When FeAlSi in I4mm, no. 107 is calculated with PBEsol+DMFT, the maximum long-time d-shell magnetic moment in the paramagnetic phase is 0.607 μ_B and the maximum instantaneous local moment of a d shell is 1.688 μ_B.

When Zn₂ScPd₃ in P4/mmm, no. 123 is calculated with PBEsol, the volume per atom is 14.9 Å³/atom.

When Fr2LiMnH6 in P-3m1 is calculated with r²SCAN, the me* is 1.70 m_0.

We ran r²SCAN+U on Ag₂CuCoF₆ in P2₁/c, no. 14 and found that its effective density of states in the valence band at 300 K is 1.6e+20 cm⁻³, its energy offset ΔE to the next same-spin valence band is 0.00 eV and its energy separation between the spin-up and spin-down valence-band maxima is 0.68 eV.

When AgInSnSe2S2 in Imma is calculated with r²SCAN+rVV10, the ΔHf is -0.53 eV/atom.

We ran r²SCAN+rVV10 on Fd-3m YRh2(110) on F-43m LuNiSb(110) (remark: this method failed a lab check: work of separation) and found that its work of separation W_sep is 2.94 J m⁻².

We ran r²SCAN+rVV10 on SbBO3 in P-1 and found that its me* is 1.20 m_0.

We ran r²SCAN+rVV10 on Lu₃SbSe₂ in P3̄m1, no. 164 and found that its K0 is 84 GPa.

We ran r²SCAN+rVV10 with HSE06 band edges on BaS (100) with a tetragonal GeO₂ (100) overlayer and found that its Ev(GeO₂) - Ev(BaS) is -2.94 eV and its Ec(GeO₂) - Ec(BaS) is -2.25 eV.

When Y₂IrIn in P4/mmm, no. 123 is calculated with AM05, the ΔHf is -0.65 eV/atom.

When ScOsGe2 in Pbam is calculated with r²SCAN, the N(EF) is 0.36 per eV per atom.

We ran r²SCAN+U on Ba₂FeAs₂O₆ in C2/m, no. 12 (300 K) and found that its median mean free path (MFP) of heat-conducting phonons is 16 nm, its median group speed of heat-conducting phonon modes is 2.3 km s⁻¹ and its median τ of heat-carrying phonons is 4.8 ps.

When a Hf dopant on a Ti site (Hf_Ti) in L21 TiCu₂Al (1/8 substitution) is calculated with r²SCAN+SOC, the substitution energy is 0.00 eV.

When NbMo₂C₂N in Amm2, no. 38 is calculated with HSE06, the DOS near EF (about ±0.2 eV) is 0.121 states/eV per atom.

We ran r²SCAN+U on KMo₅O₁₃ in P2₁, no. 4 and found that its E_hull is 49 meV atom⁻¹ and its crystallographic density Dx is 4.79 g/cc.

We ran r²SCAN+rVV10 on C₆H₁₈FeHgN₄Sb₂Se₅ in P1̄, no. 2 and found that its intralayer electron effective mass is 35 m_0, its electron density-of-states effective mass is 13 m_0, its Nc at 300 K is 1.1e+21 cm⁻³, its energy distance to the next-lowest conduction band with the same spin orientation is 0.16 eV, its mh* (DOS) is 18 m_0 and its effective density of states in the valence band at 300 K is 1.9e+21 cm⁻³.

When Y₄N₃ in I4/mmm, no. 139 is calculated with r²SCAN, the shear modulus of elasticity is 96.1 GPa, the elastic modulus is 232 GPa, the lateral contraction ratio ν is 0.21, the crystallographic density Dx is 5.56 g/cc, the inverse volume compressibility is 131 GPa and the universal anisotropy factor AU is 0.00.

When Fe₃NiAs₂ in Pmc2₁, no. 26 is calculated with r²SCAN, the volume per atom is 13.7 Å³/atom.

When the diamond (110)/Sb interface is calculated with r²SCAN with HSE06 band edges (remark: this method failed its lab check), the barrier height ΦBn is 4.32 eV and the barrier height ΦBp is 0.98 eV.

We ran r²SCAN with HSE06 band edges on a Mg dopant on an In site (Mg_In) in CuInW₂O₈ in C2/c, no. 15 (at the defect's most favorable μ limit) and found that its formation energy at the VBM for charge state 0 is 0.45 eV and its formation energy at the VBM for charge state -1 is 0.54 eV.

We ran r²SCAN with spin–orbit coupling on C₁₂H₁₄N₂O₈S₂ in P2₁/c, no. 14 and found that its VB spin splitting is 0.00 meV, its spin-splitting parameter α of the valence band is 0.00 eV Å, its conduction-band spin splitting is 0.00 meV and its linear spin-splitting coefficient of the conduction band is 0.00 eV Å.

We ran HSE06 on antisite Te on the Al sublattice (Te_Al) in defect chalcopyrite CdAl₂Te₄ (site multiplicity 2, Wyckoff letter b, coordinates 0, 0, 0.5) (remark: further charges may be stable) and found that its charge-state transition level (0/+1) referenced to the VBM is 0.97 eV, its charge-state transition level (0/+1) under the CBM is 1.61 eV, its charge-state transition level (-1/0) referenced to the VBM is 1.37 eV, its charge-state transition level (-1/0) under the CBM is 1.20 eV, its charge-state transition level (-3/-1) referenced to the VBM is 2.20 eV and its charge-state transition level (-3/-1) under the CBM is 0.37 eV.

When scandium aluminate (ScAlO₃) in R3m, no. 160 is calculated with HSEsol, the volume per atom is 10.2 Å³/atom. As measured, ScAlO3 (Pnma) has a volume of 9.30 Å³/atom (293 K, diffraction).

When magnesium germanium phosphide (MgGeP₂) in I4̄2d, no. 122 (+2% equibiaxial strain in (100)) is calculated with HISS+SOC, the theoretical Eg (direct) is 2.474 eV, the energy relative to the unstrained structure is 6.038 meV atom⁻¹ and the average in-plane stress (tensile positive) is 2.184 GPa. When unstrained MgGeP2 (sphalerite, F-43m) is measured, the band gap is 2.0 eV.

When Ta₂NbRu in P4/mmm, no. 123 is calculated with r²SCAN, the interband imaginary permittivity ε″ at 3 eV is 17 and the interband imaginary permittivity ε″ at 5 eV is 16.

We ran PBEsol on CaAgP in P6₃/mmc, no. 194 and found that its theoretical energy band gap is 0.10 eV.

When the (100) face of Au₃In₄Sn₂ in I4̄m2, no. 119 (7.0 Å thick film) is calculated with HSEsol, the theoretical energy band gap is 0.00 eV.

We ran r²SCANh on brizziite (sodium antimonate) and found that its theoretical Eg (direct) is 4.79 eV, its crystallographic density Dx is 4.99 g/cc and its formation energy ΔEcp relative to the most competing phases is -86 meV atom⁻¹. Measurements on it find a band gap of 3.6 eV (ilmenite) and a density of 4.8 g/cm³ (powder, commercial grade, about 95% pure).

When Pd₂B in C2/m, no. 12 is calculated with HSE06, the DOS near EF (about ±0.2 eV) is 0.278 states/eV per atom.

We ran PBEsol on neutral antisite W on the Mo sublattice (W_Mo) (next to 1 Ge and 9 Si) in W₂Mo₂GeSi₇ in P4mm, no. 99 (supercell size: 48 atoms) and found that its DOS near EF (about ±0.4 eV) is 0.146 states/eV per atom.

We ran r²SCAN on Hf₃SiN in Cmcm, no. 63 and found that its ħω_p is 3.50 eV, its vF,rms is 4.24 ×10⁵ m/s, its ρλ is 18.4 ×10⁻¹⁶ Ω m², its ωp,min is 2.45 eV, its ωp,max is 4.59 eV and its figure of merit ρλ along the optimal transport axis is 11.2 ×10⁻¹⁶ Ω m².

We ran r²SCAN+rVV10, with independent particles on Ag2HgSnSe4 in Pmn21 and found that its film k at 365 nm is 1.11 and its refractive index n of the film at 365 nm is 2.74.